First-principles data

Calculations on Tl vacancy in C6H3Cl2OTl in P21/c with hybrid DFT (HSE06) (remark: further charges may be stable) yield a transition level above valence band (0/-1) of 0.70 eV and a transition level below conduction band (0/-1) of 3.08 eV. With r2SCAN shifted to the HSE06 gap, we obtain for chalcopyrite-type CuPN2 a refractive index at 589 nm (across c) of 2.39 and a refractive index at 589 nm (along c) of 2.37. With hybrid DFT (HSE06), we obtain for Zn7PbSe7Te in P3m1 a volume of 25.5 Å³ per atom. With r2SCAN+rVV10, we obtain for a BaMoO3(111)/MgGeN2(010) junction a shortest distance across of 1.82 Å and an interface dipole of -0.03 eV. Calculations on Ba2CrWO6 in I4/mmm (at 600 K) with r2SCAN+U yield a cubic forces at classical thermal displacements percent of harmonic of 23, a four phonon percent of heat carrying phonons scattering of 18 and a tunnelling percent of conductivity of 17. Calculations on Er on an InGaP2(001) substrate with DFT (r2SCAN) yield an interface energy of -3.28 J/m². Calculations on an Au(111)/AlF3(01-12) junction with r2SCAN+rVV10 yield a shortest distance across of 2.72 Å and an interface dipole of 0.103 eV. Calculations on a ZrSi(010)/La2Hf2O7(110) junction with r2SCAN+rVV10 yield a shortest distance across of 2.04 Å and an interface dipole of 1.49 eV. Calculations on PrMoO4 in C2/c with DFT (r2SCAN) yield a bulk modulus of 136 GPa. Calculations on Pd3Ge in P63/mmc with vdW-DF-cx (remark: doubtful: it includes the strain energy of another functional's geometry) yield a formation energy of -0.36 eV per atom. With DFT (r2SCAN), we obtain for alpha-cristobalite SiO2 a gap slope with pressure of 139 meV/GPa, a computed gap slope with log volume of -2.06 eV, a computed least direct gap slope with log volume of -2.06 eV and a hydrostatic bulk modulus of 14.8 GPa. Measurements on SiO2 (P41212) find a bulk modulus of 16.4 GPa (single crystal, Brillouin scattering). With DFT (r2SCAN), we obtain for YCo3Ge2 in P6/mmm a colour CIELAB (L*) of 73, a colour CIELAB (a*) of 2, a colour CIELAB (b*) of 1 and a colour CIELAB (C*) of 2. With hybrid DFT (HSE06), we obtain for a Sc4AgZn5(110) slab in P4/mmm (4.6 Å slab) a computed band gap of 0.00 eV. With DFT (r2SCAN), we obtain for YScMn2Ge2C in Cm a field gradient Vzz (C) of -2.01 ×10²¹ V/m² and a field gradient's asymmetry (C) of 0.05. Calculations on ZrIn3 in I4/mmm with DFT (r2SCAN) (remark: metallic, and in good metals electrons carry most of the heat) yield a bulk over shear modulus of 1.69, a longitudinal sound speed of 4.30 km/s, a transverse sound speed of 2.47 km/s, a mean sound speed of 2.74 km/s, a Debye temperature of 290 K and a minimum lattice thermal conductivity of 0.65 W/(m K). With DFT (r2SCAN), we obtain for MgTa2Sn in P4/mmm a volume of 18.8 Å³ per atom.